Computed values

BaSi2B2O8 in Pnma by r²SCAN → vibrational Helmholtz free energy at 50 K 106 meV/atom, vibrational Helmholtz free energy at 100 K 105 meV/atom, vibrational Helmholtz free energy at 200 K 99 meV/atom, vibrational Helmholtz free energy at 298 K 87 meV/atom, vibrational Helmholtz free energy at 600 K 25 meV/atom, vibrational Helmholtz free energy at 1000 K -107 meV/atom
NbNiPt2 in Pmmn by optB86b-vdW → ΔEf -0.6 eV/atom
Ge2ON2 in Cmc21, at 300 kelvin by r²SCAN → phonon frequency at which cumulative κ_lat reaches 50% of the total 67 cm-1, phonon frequency at which cumulative κ_lat reaches 90% of the total 173 cm-1
BaSrCaBr6 (barium strontium calcium bromide) in P-31c by r2SCAN+SOC → valence-band spin splitting 0.00 meV, linear-in-k valence-band spin-splitting parameter 0.00 eV Å, conduction-band spin splitting 0.00 meV, conduction-band spin-splitting constant α 0.00 eV Å
bulk 2H-WSe2, Si diffusing interstitially, q = +2 by r²SCAN → energy barrier for migration within the (0 0 1) plane 1.14 eV, upper bound to the energy barrier for migration in three dimensions 2.45 eV
Li3AgPu2S6 (lithium silver plutonium sulfide) in C2/m by r²SCAN → electron density-of-states effective mass 8.7 m₀, effective DOS Nc (T = 300 K) 6.5e+20 cm⁻³, energy separation to the next conduction band of the same spin 0.00 eV, energy separation to the opposite-spin conduction band minimum 1.37 eV, mh* 1.2 m₀, DOS effective mass m*_DOS (holes) 1.3 m₀
ordered In0.75Al0.25N in Cm, at 600 kelvin by r²SCAN → median MFP of heat-carrying phonons 110 nm, median speed of heat-carrying phonons 2.9 km/s, τ_median of heat-conducting phonons 36 ps
TiAl3 (101)/rhombohedral InSe (0001) by r2SCAN+rVV10 (remark: this method failed a lab check: work of separation) → W_sep 1.19 J/m^2
Y-Pd-Cu-Au compound YPd2Cu6Au4 in Immm, (110) facet by r²SCAN → surface energy 1.3 J/m^2
Ge7Si25 in P1 by r2SCAN shifted to the HSE06 gap → calculated blueshift of the absorption onset from the bandgap 1.45 eV, direct absorption edge (α = 10 μm⁻¹) 3.05 eV, α_direct at λ = 589 nm 0.31 per μm, ideal solar cell efficiency for a 0.5 μm thick absorber with direct absorption only 6.9 %
MnNi9Ge2 (manganese nickel germanide) in P4/mmm by r²SCAN → real permittivity ε′ at 633 nm -10, ε″(633 nm) 27
TlSrF3 (thallium strontium fluoride) in R3c by r²SCAN → calculated lowest direct bandgap 4.79 eV, calculated fundamental gap including spin–orbit effects 4.59 eV
GeTiO3 in P4mm, at 16 GPa by AM05 → atomic volume 11 Å^3/atom
Nb3SeS5 in R3 by GFN1-xTB (tight binding) (remark: doubtful: it relaxed to a cell whose proportions differ from the given one's by over 8%; without LO-TO splitting) → ω_max(Γ) 350 cm-1
Ba2NiP2 (barium nickel phosphide) in C2/m by r2SCAN+rVV10 → elastic modulus c44 30.5 GPa, elastic modulus c55 41.5 GPa, elastic modulus c66 27.7 GPa, elastic modulus c15 3.8 GPa, elastic modulus c25 6.7 GPa, elastic modulus c35 -0.5 GPa
Cs2PbCeSe4 (cesium lead cerium selenide) in P2/m by r2SCAN+rVV10 → atomic volume 34 Å^3/atom
glassy SiO2–Al2O3 (94.2 mol% SiO2, 5.8 mol% Al2O3) by r²SCAN (remark: a learned potential made the glass) → calculated Eg (with band tails) 5.339 eV
Sr6YAl(BO3)6 in R-3, electrons by r2SCAN+SOC → S at carrier concentration 1e+18 cm⁻³ and T = 900 K -556 μV K⁻¹, S at carrier concentration 1e+19 cm⁻³ and T = 900 K -359 μV K⁻¹, S at carrier concentration 1e+20 cm⁻³ and T = 900 K -175 μV K⁻¹, S at carrier concentration 1e+21 cm⁻³ and T = 900 K -51 μV K⁻¹
Nb-In compound Nb13In2 in P-1 by r²SCAN → bulk modulus K 161 GPa
Rh-Ni compound Rh3Ni2 in C2/m by r²SCAN (remark: without LO-TO splitting) → ω_max(Γ) 246 cm-1
Ca3GeO in Imma, +1.5% equibiaxial strain in (001) by MACE-MPA-0+D3(BJ) (machine-learned potential) → atomic volume 21 Å^3/atom; vs experiment: unstrained Ca3GeO (Pm-3m): volume = 21.14 Å³/atom (diffraction)
glassy (HfO2)0.576(SiO2)0.377(Ta2O5)0.047 by r2SCAN+rVV10 (remark: a learned potential made the glass) → average Z*(Hf) 4.69 e, average Z*(O) -2.13 e, average Z*(Si) 3.53 e, average Z*(Ta) 5.30 e
Pd2B (palladium boride) in Pnnm, at 600 kelvin by r²SCAN → phonon frequency at which cumulative κ_lat reaches 50% of the total 71 cm-1, phonon frequency at which cumulative κ_lat reaches 90% of the total 171 cm-1
PdSn–F-terminated diamond (110) interface by r2SCAN with HSE06 band edges (remark: this method failed its lab check) → n-type SBH 0.88 eV, p-type SBH 4.42 eV
P21/m PbTi3O7(100) on I41/amd TiO2(101) by r2SCAN+rVV10 with HSE06 band edges → valence band offset Ev(PbTi3O7) − Ev(TiO2) 1.69 eV, conduction band offset Ec(PbTi3O7) − Ec(TiO2) 1.39 eV
Hf-Sc-Cu compound HfScCu in I4mm, using the HfTiCu cell parameters by HSE → calculated VBM–CBM gap 0.0 eV
InGaN2 (110) [wurtzite (10-10)]/La2Pd2O5 (100) by r2SCAN+rVV10 → W_sep 1.81 J/m^2, shortest nearest-neighbour distance across the interface 1.85 Å, interface dipole (ID) 1.14 eV
Ca3In2Br8 in C2/m by r2SCAN+rVV10 → average electron effective mass 0.73 m₀
CsRhS2 (cesium rhodium sulfide) in R3m by HSE → C13 36.07 GPa, C33 110.4 GPa, C44 29.64 GPa, Poisson's ratio νH in the Hill approximation 0.267, polycrystalline longitudinal sound velocity 4.648 km/s, shear sound speed (polycrystalline) 2.622 km/s
RbCuPaSe3 (rubidium copper protactinium selenide) in Cmcm by r2SCAN+rVV10 → formation energy relative to the convex hull 0.0 meV/atom, cohesive energy Ec 4.69 eV/atom, mass density 6.16 g/cc, formation enthalpy with spin-orbit coupling -1.363 eV/atom
In3TeCl7 in Cm by r2SCAN+rVV10 → 5s orbital population per In atom (occupied states) 0.9, mean energy of the filled indium 5s states measured from the valence band edge -5.95 eV, 5p orbital population per In atom (occupied states) 1.4, 5s orbital population per Te atom (occupied states) 1.7, mean energy of the filled tellurium 5s states measured from the valence band edge -9.44 eV, 5p orbital population per Te atom (occupied states) 4.2
CBr2Se4 in Pna21 by r2SCAN+D3(BJ) → average electron effective mass 0.52 m₀